Calculated properties

Compound; Space group; Case; Theory; Remark; Result; expt.
AuPd2Sc; Pmmn; -; r2SCAN; metallic, and in good metals electrons carry most of the heat; "bulk over shear modulus 3.21; longitudinal sound speed 4.34 km/s; transverse sound speed 2.03 km/s; mean sound speed 2.29 km/s; Debye temperature 268 K; minimum lattice thermal conductivity 0.72 W/(m K)"; -
AgAlCo2; P4/mmm; -; MACE-MPA-0 (machine-learned potential); -; "shear modulus (Hill average) 55.17 GPa; Young's modulus (Hill average) 145.8 GPa; elastic constant C11 178.4 GPa; elastic constant C12 109.1 GPa; elastic constant C13 124.7 GPa; elastic constant C33 152.2 GPa"; -
LaCu2(10-11) (P6/mmm)/CrN(100) (Fm-3m) interface; -; -; r2SCAN+rVV10; -; "shortest distance across 1.98 Å; interface dipole -0.67 eV"; -
BeTe2Zn; P-4m2; -1.6% strain applied along the [110] axis; r2SCAN; -; mean transverse strain 0.532 %; -
non-crystalline SrTiO3; -; substitutional indium impurity at the titanium site; HSE06; "this method missed its lab check; a learned potential made the glass; only 3 of 6 sites gave a value"; standard deviation over sites of the vertical level above valence band (charge -2 to -1) 0.94 eV; -
Cu2HgSnTe2Se2; C2; Se vacancy, in the growth that favours it most; r2SCAN+rVV10 with HSE06 band edges; -; formation energy with Fermi level in mid gap 0.90 eV; -
MgAu2SiS2Se2; C2; -; HSE12s; doubtful: it relaxed to a cell whose proportions differ from the given one's by over 8%; "computed smallest direct gap 3.311 eV; hole mass (harmonic mean over directions) 0.626 m_e"; -
Ca2FeNbO6; P21/c; -; r2SCAN+U; -; "elastic constant (C11) 283 GPa; elastic constant (C12) 124 GPa; elastic constant (C13) 109 GPa; elastic constant (C22) 299 GPa; elastic constant (C23) 113 GPa; elastic constant (C33) 299 GPa"; -
F8Li3Na3Zn; R-3m; -; r2SCAN; -; formation energy -2.94 eV per atom; -
As4Ba8Br3Cl; R-3m; neutral vacant barium site, 18h position, fractional coordinates 0.17, 0.83, 0.59, under barium-rich conditions; r2SCAN+rVV10; -; formation energy 4.81 eV; -
Ag3Ga6Zn2; R-3m; -; r2SCAN; -; "interband ε2 (0.5 eV) 203; interband ε2 (0.75 eV) 100; interband ε2 (1 eV) 53; interband ε2 (1.25 eV) 37; interband ε2 (1.5 eV) 26; interband ε2 (2 eV) 23"; -
KMnO4Rb; Pnma; -; r2SCAN+U; -; "electron mass (along b) 3.3 m_e; electron mass (along a) 3.9 m_e; electron mass (along c) 7.7 m_e"; -
AgBr6KSc; C2; -; HSE06; -; computed least direct gap 1.24 eV; -
monolayer SnS2 on Pd(110); -; -; r2SCAN+rVV10; -; "unrelaxed work of separation 1.906 J/m²; spacing 1.871 Å; work function of the contact 4.840 eV; change of vacuum level on adding the sheet 0.455 eV"; -
gamma-In2Se3; -; -; r2SCAN+rVV10 and r2SCAN; signs depend on the cell's orientation; "piezoelectric strain coefficient (d14) -1.6 pC/N; piezoelectric strain coefficient (d15) 3.0 pC/N; piezoelectric strain coefficient (d31) 0.9 pC/N; piezoelectric strain coefficient (d33) -6.3 pC/N"; -
Ga2U; P6/mmm; -; r2SCAN; -; computed band gap 0.00 eV; band gap = 0 eV (a metal, no gap)